DFT results

With r²SCAN, we obtain for orthorhombic ordered V<sub>3</sub>W<sub>0.5</sub>Mo<sub>0.5</sub> [No. 38] a V/N of 13.9 A^3/atom.
With r2SCAN+rVV10, we obtain for pyrochlore Y<sub>2</sub>Ti<sub>2</sub>O<sub>7</sub> [No. 227] a V/N of 11.6 A^3/atom. Measurements on it find a volume of 11.70 Å³/atom (293 K, diffraction).
Calculations on rhombohedral Hf<sub>2</sub>C [No. 166] with r²SCAN yield a V/N of 16.3 A^3/atom.
With r2SCAN+rVV10, we obtain for orthorhombic PbS [No. 63] (at a pressure of 2 GPa) a V/N of 24.8 A^3/atom. Experiment gives PbS (Fm-3m) at ambient pressure a volume of 25.91 Å³/atom (150 K, diffraction).
Calculations on monoclinic Sc<sub>6</sub>PSe<sub>3</sub>S<sub>2</sub> [No. 12] with r²SCAN yield a V/N of 19.3 A^3/atom.
Calculations on orthorhombic Rh<sub>2</sub>Al<sub>5</sub> [No. 72] with r²SCAN yield a V/N of 14.8 A^3/atom.
With r²SCAN, we obtain for rock-salt TmAs [Fm-3m] a V/N of 23.4 A^3/atom. As measured, it has a volume of 23.28 Å³/atom (diffraction).
With r2SCAN+rVV10, we obtain for orthorhombic KCu<sub>2</sub>Cl<sub>4</sub> [No. 70] a V/N of 23.8 A^3/atom.
Calculations on Fe2CoPdNi4 [P4/mmm] with LDA yield a V/N of 10.8 A^3/atom.
Calculations on rhombohedral ordered MgSn<sub>0.5</sub>Ge<sub>0.5</sub>O<sub>3</sub> [No. 146] (spin polarization neglected) with r2SCAN+U+rVV10 yield a V/N of 10.4 A^3/atom.
With PBEsol, we obtain for hexagonal Na<sub>4</sub>SrCS [No. 187] a V/N of 23.3 A^3/atom.
With PBEsol, we obtain for HfTiCo2Pd2In2 [P4mm] (1 + 1 superlattice) a V/N of 15.3 A^3/atom.
Calculations on W3Te4Se2 [P-6m2] with r2SCAN+rVV10 yield a V/N of 24.7 A^3/atom.
Calculations on triclinic C<sub>6</sub>H<sub>9</sub>N<sub>5</sub>Pd [No. 2] (at a pressure of 2 GPa) with rVV10 yield a V/N of 8.9 A^3/atom. Experiment gives C6H9N5Pd (P-1) at ambient pressure a volume of 10.02 Å³/atom (150 K, diffraction).
Calculations on Na4Bi2O5 [P-1] with r²SCAN yield a V/N of 15.6 A^3/atom.
Calculations on trigonal ordered Mg<sub>0.5</sub>Zn<sub>0.5</sub>MoN<sub>2</sub> [No. 164] (uniaxially strained by -1.2% along [0001]) with PET-OMat-S (machine-learned potential) yield a V/N of 9.9 A^3/atom.